Simulation summary

| compound | space group | case | theory | remark | result | expt. |
|---|---|---|---|---|---|---|
| PtBa₂Se | R3̄m, No. 166 | - | r2SCAN+rVV10 | - | average Bader volume per Ba atom 27.4 Å3; average Bader volume per Pt atom 40.2 Å3; average Bader volume per Se atom 41.2 Å3 | - |
| YLaSiS₅ | P2₁2₁2₁, No. 19 | - | r2SCAN+rVV10 | - | ΔH_f -1.80 eV per atom | - |
| Ga₃Nb₄Hf₂C₃ | C2/c, No. 15 | - | r2SCAN | - | average Bader volume per Hf atom 13.4 Å3; average Bader volume per Nb atom 13.8 Å3; average Bader volume per Ga atom 20.4 Å3; average Bader volume per C atom 11.9 Å3 | - |
| Ra4CaU3O12 | C2/m | - | r2SCAN+U | - | theoretical E_g (with SOC) 0.67 eV | - |
| P6422 TaSi2(10-11) on P42/mnm TiO2(100) | - | - | r2SCAN+rVV10 | this method failed a lab check: work of separation | work per unit area to separate the interface into two free surfaces 1.14 J m-2 | - |
| K₅AtO₆ | C2/m, No. 12 | - | r2SCAN shifted to the HSE06 gap | - | refractive index n along [100] at λ = 589 nm 1.80; index of refraction for b-polarized light (589 nm) 1.80; refractive index n for 589 nm light polarised normal to (001) 1.81 | - |
| HgSr₂O₂Cl₂ | C2/m, No. 12 | - | r2SCAN | doubtful: two programs disagree under PBEsol | hole eff. mass (directional harmonic avg.) 3.132 m₀ | - |
| Ga4Al4N5As3 | Cm | - | WC | - | electronic density of states near the Fermi level (within about 0.4 eV) 0.081 states/eV per atom | - |
| Co₂TaY₂ | Immm, No. 71 | -1.5% (001) biaxial strain | r2SCAN | - | longest center-to-vertex distance in the Ta coordination polyhedron 2.443 Å; strain along the (001) plane normal 1.434 % | - |
| C₁₈H₁₃AuFP | P1̄, No. 2 | - | r2SCAN+rVV10 | - | electron effective mass 2.50 m₀ | - |
| BiIrZr | F4̄3m, No. 216 | holes | HSE06 + SOC | - | (S²σ/τ)_max at T = 300 K subject to abs(S) ≥ 100 μV/K 6.6 ×10¹⁰ W/(m K² s); (S²σ/τ)_max at T = 600 K subject to abs(S) ≥ 100 μV/K 27 ×10¹⁰ W/(m K² s) | - |
| Sn₂CuSb₃ | P3m1, No. 156 | - | r2SCAN+rVV10 | - | ΔH_f 0.09 eV per atom | - |
| CoZrSc₂ | Pnma, No. 62 | - | r2SCAN | - | average volume per atom 20.2 Å^3/atom | - |
| ZrY₄Si₃ | P3̄1m, No. 162 | - | r2SCAN | - | number of electrons per f.u. not assigned to any atom 0.45 | - |
| fergusonite NbLuO₄ | - | lutetium-site vacancy (V_{Lu}) | HSE06 | - | (2+/1+) thermodynamic transition level above the valence band edge 1.18 eV; (2+/1+) thermodynamic transition level below the conduction band edge 4.05 eV; (1+/0) thermodynamic transition level above the valence band edge 1.18 eV; (1+/0) thermodynamic transition level below the conduction band edge 4.05 eV; (0/1-) thermodynamic transition level above the valence band edge 1.38 eV; (0/1-) thermodynamic transition level below the conduction band edge 3.85 eV | - |
| C₁₀H₂₈ClN₅O₁₁S | C2, No. 5 | - | r2SCAN+rVV10 | - | ΔE_hull 177 meV per atom; E_coh 4.19 eV per atom; calculated density 1.63 g/cm³ | - |
| Y₃SrSi₄ | Pmmn, No. 59 | - | r2SCAN | - | magnetic moment per atom 0.00 μ_B/atom | - |
| MoTe2 on Mo0.5W0.5Se2 | - | - | r2SCAN+rVV10 with HSE06 band edges | this method failed a lab check: barrier for holes | valence band offset ΔE_v (positive if lower in MoTe₂) -0.339 eV | - |
| GdTlSe₄ | P4/nbm, No. 125 | - | r2SCAN+rVV10 | - | average Bader volume per Tl atom 31.0 Å3; average Bader volume per Gd atom 17.0 Å3; average Bader volume per Se atom 28.2 Å3 | - |
| Sn₄PtRhBa₂ | Amm2, No. 38 | - | r2SCAN | - | ⟨q_Bader⟩(Ba) 1.24 e; ⟨q_Bader⟩(Rh) -1.03 e; ⟨q_Bader⟩(Pt) -1.37 e; ⟨q_Bader⟩(Sn) -0.02 e | - |
| C15H14FeO4 | Cc | - | r2SCAN+rVV10 | - | electron effective mass along the a axis 1.4 m₀; out-of-plane (⊥ ab) electron effective mass m* 36 m₀ | - |
| rock-salt CsF | - | - | RPBE | - | ε_s 15.8 | static permittivity 8.08 (293 K) |
| benitoite-type SnBaSi₃O₉ | - | - | the study of doping limits (r2SCAN, against HSE06's band edges) | - | n-type pinning energy below the CBM 0.59 eV; p-type Fermi level limit above E_v 1.05 eV | - |
| InCuO | R-3m | - | N12 | - | ΔH_f -0.33 eV per atom | - |
| ordered Al₂Se₂.₅S₀.₅ | Cm, No. 8 | - | LDA | - | ΔH_f -0.92 eV per atom | - |
| double perovskite InAgCs₂F₆ | Fm3̄m, No. 225 | - | r2SCAN | - | ΔE_hull 0.0 meV per atom; E_coh 3.83 eV per atom; calculated density 5.39 g/cm³ | - |
| Cu₃PSe₃S | Cm, No. 8 | sulfur self-interstitial (Sᵢ), at the allowed chemical potentials that minimize its formation energy | r2SCAN with HSE06 band edges | further charges may be stable | midgap formation energy 2.24 eV | - |
| RuNdAsO | P4/nmm, No. 129 | - | HSE06 | - | S_undoped(300 K) 1 μV K⁻¹; S_undoped(600 K) 2 μV K⁻¹; S_undoped(900 K) 5 μV K⁻¹ | - |
| Zn₂Pt₉Ta | P4/mmm, No. 123 | - | r2SCAN | - | ΔH_f -0.55 eV per atom | - |
| ZnS | P3m1, No. 156 | at a temperature of 600 K | r2SCAN | - | lattice thermal conductivity 11 W/(m K); isotopically pure lattice thermal conductivity 12 W/(m K); polycrystalline lattice thermal conductivity (100 nm grain size) 5.7 W/(m K); thermal diffusivity of the lattice 5.4 mm²/s; isochoric heat capacity per unit volume 2.06 MJ/(m³ K); heat-capacity-weighted anharmonic phonon linewidth as a percentage of frequency 4.1 | - |
| Pt₃S₂ | R32, No. 155 | - | r2SCAN+rVV10 | - | calculated density 12.78 g/cm³; E_compound − E_competing phases 379 meV per atom; E_coh 4.94 eV per atom; DOS at E_F 0.38 per eV per atom | - |
| VMn₂Si | Fm3̄m, No. 225 | - | r2SCAN | - | DOS at the Fermi level 0.44 per eV per atom | - |